DFT results

Calculations on Y2Th (R-3m) with r²SCAN yield a heat of formation of 0.01 eV/atom.
Calculations on cubic perovskite sodium niobium oxide with r²SCAN yield a volume per atom of 12.3 Å3/atom. As measured, it has a volume of 12.24 Å³/atom (diffraction).
With r2SCAN+rVV10, we obtain for LiTl2AgTe4 (I-4) a ΔE_hull of 71 meV atom⁻¹, a cohesive energy E_c of 2.75 eV/atom, a ρ of 6.30 g/cm^3 and a DFT+SOC formation energy of -0.312 eV/atom.
With r²SCAN, we obtain for Ba3P3N7 (No. 13) (at a temperature of 600 K) a percentage ratio of third-order to harmonic forces under classical thermal sampling of 18, a Γ_4ph as a percentage of Γ_total for heat-carrying phonons of 7 and a percentage contribution of tunneling to thermal conductivity of 10.
Calculations on Sn2GeTe3 (Immm) with PET-MAD-S 1.6 (machine-learned potential) yield a heat of formation of -0.18 eV/atom.
With r2SCAN+rVV10, we obtain for C30H30HgN4 (No. 2) an effective electron mass at 2° to the a* axis of 0.86 mₑ, an effective electron mass along a direction 4° from [010] of 1.9 mₑ and an electron effective mass along c of 36 mₑ.
Calculations on PrHBr2 (No. 160) with r2SCAN+rVV10 yield a valence-band separation E_v1 − E_v2 of 0.98 eV.
With r²SCAN, we obtain for SnNb6S8 (No. 147) an interband ε_2 averaged over 800–2500 nm of 14.
Calculations on PbInMoF6 (No. 163) with r2SCAN+U yield a Curie point of 0.88 K, a mean-field critical temperature of 1.1 K, a paramagnetic Curie temperature θ_p of 1.1 K, a magnon energy bandwidth of 0.25 meV, a spin-wave stiffness coefficient of 1.4 meV Å² and an exchange stiffness of 0.01 pJ/m.
With r²SCAN, we obtain for SrZrN2 (No. 129) an effective longitudinal optical phonon frequency of 49 meV.
Calculations on ThPa2O6 (No. 164) with r²SCAN yield an average atomic basin volume of thorium from Bader analysis of 17.0 Å3, an average atomic basin volume of protactinium from Bader analysis of 16.4 Å3 and an average atomic basin volume of oxygen from Bader analysis of 12.6 Å3.
With r²SCAN, we obtain for Li3CuNp2S6 (No. 12) a calculated minimum direct energy gap of 0.69 eV and a calculated electronic band gap E_g with SOC included of 0.54 eV.
Calculations on MnFeF4 (No. 14) with r2SCAN+U yield an effective electron mass m*_e (∥ [101]) of 0.50 mₑ, an effective electron mass m*_e (∥ [10−1]) of 0.55 mₑ and an electron mass parallel to the b-axis of 0.55 mₑ.
With DFT-LDA, we obtain for AgCuAl (No. 74) a heat of formation of -0.16 eV/atom.
With r2SCAN with HSE06 band edges, we obtain for Si on the Hf site in Na2HfSi2O7 (No. 2) (remark: further charges may be stable) an emission FWHM at 300 K for electron capture in charge state +1 of 0.93 eV.
Calculations on HgZnS2 (I-42d) (at 4.5 GPa) with HISS (remark: without LO-TO splitting) yield a highest-frequency Γ mode without LO–TO splitting of 356 cm-1.
With r²SCAN, we obtain for RaPb2AtF5 (No. 129) a V_zz(Ra) of -2.29 ×10²¹ V/m², a Ra-site field-gradient asymmetry parameter of 0.00, a V_zz(At) of 1.20 ×10²¹ V/m² and an At-site field-gradient asymmetry parameter of 0.00.
With DFT-LDA, we obtain for a neutral O vacancy (next to 2 Sc and 1 Ta) in ScAlTa2O8 (P2/m) (24-atom cell) a calculated widest gap in the density of states around E_F of 2.083 eV and a calculated energy separation between the highest filled and lowest empty states of 0.000 eV.
With r2SCAN+rVV10, we obtain for InZrTe2 (No. 164) a Zr–Te nearest-neighbor distance of 2.92 angstrom and an In–Te nearest-neighbor distance of 3.41 angstrom.
With PET-OMat-S (machine-learned potential), we obtain for In2GaPBi2 (No. 156) a heat of formation of 0.00 eV/atom.
Calculations on Ga2SiF6 (No. 58) with r²SCAN yield a vibrational Helmholtz energy A_vib at 50 K of 54 meV atom⁻¹, a vibrational Helmholtz energy A_vib at 100 K of 50 meV atom⁻¹, a vibrational Helmholtz energy A_vib at 200 K of 33 meV atom⁻¹, a vibrational Helmholtz energy A_vib at 298 K of 7 meV atom⁻¹, a vibrational Helmholtz energy A_vib at 600 K of -108 meV atom⁻¹ and a vibrational Helmholtz energy A_vib at 1000 K of -318 meV atom⁻¹.
With mBEEF, we obtain for HfTi2O6 (No. 12) a hole conductivity effective mass (directional harmonic mean) of 1.049 mₑ.
Calculations on C34H26Co2N8O10 (No. 2) with r2SCAN+rVV10 yield a C45 of -2.6 GPa, a C46 of -7.1 GPa and a C56 of 3.5 GPa.
Calculations on NiAg2In3 (No. 156) with GGA-PBEsol yield a volume per atom of 19.1 Å3/atom.
Calculations on Ca3GaP3 (Cmce) with HSE yield a calculated energy gap of 1.33 eV.
Calculations on Bi2NiO6 (No. 136) with r2SCAN+U yield a G-modulus of 67 GPa and a tensile modulus of 175 GPa.
With WC, we obtain for RbScO2 (P63/mmc) a volume per atom of 14.4 Å3/atom. When it is measured, the volume is 14.63 Å³/atom (diffraction).
With r2SCAN+U, we obtain for Mn2FeV3(PO4)6 (No. 1) a ΔE_hull of 0.0 meV atom⁻¹ and a ρ of 3.37 g/cm^3.
Calculations on Rb2SrCl4 (No. 55) with r2SCAN+rVV10 yield a V_zz(Rb) of -2.63 ×10²¹ V/m², a Rb-site field-gradient asymmetry parameter of 0.99, an unsigned quadrupole coupling constant (QCC) of Rb of 8.49 MHz, a highest NQR transition frequency for Rb of 4.89 MHz, a V_zz(Sr) of 4.46 ×10²¹ V/m² and a Sr-site field-gradient asymmetry parameter of 0.68.
Calculations on Gd3Co2Ge3 (No. 63) with r²SCAN yield a Gd 5d orbital occupancy per atom of 2.2, a centre of gravity of the occupied Gd 5d states with respect to the Fermi energy of -2.32 eV, a Gd 4f orbital occupancy per atom of 7.0, a centre of gravity of the occupied Gd 4f states with respect to the Fermi energy of -5.08 eV, a Co 3d orbital occupancy per atom of 7.8 and a centre of gravity of the occupied Co 3d states with respect to the Fermi energy of -2.07 eV.
With r2SCAN and r2SCAN+rVV10, we obtain for LiUO2(AsO4)·4H2O (No. 85) a highest LO frequency of the IR-active modes of 3522 cm-1.
With r2SCAN+U, we obtain for YVO3 (No. 15) an effective mass of electrons at an angle of 13° to the crystallographic a axis of 11 mₑ, a m_e* (13° from c*) of 18 mₑ and an electron mass parallel to the b-axis of 20 mₑ.